Calculated properties

Experiment gives DyRh2Ge2 (I4/mmm) a saturation moment per atom of 1.594 μB (in a saturating field, 1.4 K, extraction magnetometry). According to DFT-r2SCAN, DyRh2Ge2 in I4/mmm, #139 (remark: 4f moments left out) has a magnetic moment of 0.0 μB per atom.
According to MS2, Fe2Pt7 in P-31m, #162 (+1.5% uniaxial strain along [0001], other dimensions held) has a magnetic moment of 1.0 μB per atom.
At the DFT-HSE06 level, Cu3HgZn2GaSiTe8 in P2 shows a magnetic moment of 0.0 μB per atom.
At the r²SCAN+U+rVV10 level, LuWO4 in P2/c shows a magnetic moment of 0.0 μB per atom.
According to r²SCAN+rVV10, Bi2Mn2O3S2 in I-4m2, #119 has a magnetic moment of 0.0 μB per atom.
According to DFT-r2SCAN, FeZnGa in C2/m, #12 has a magnetic moment of 0.0 μB per atom.
At the r²SCAN+rVV10 level, CrNb2Se6 in P-1, #2 shows a magnetic moment of 0.0 μB per atom.
According to r²SCAN+U, Ca3V2O7 in Cm, #8 has a magnetic moment of 0.0 μB per atom.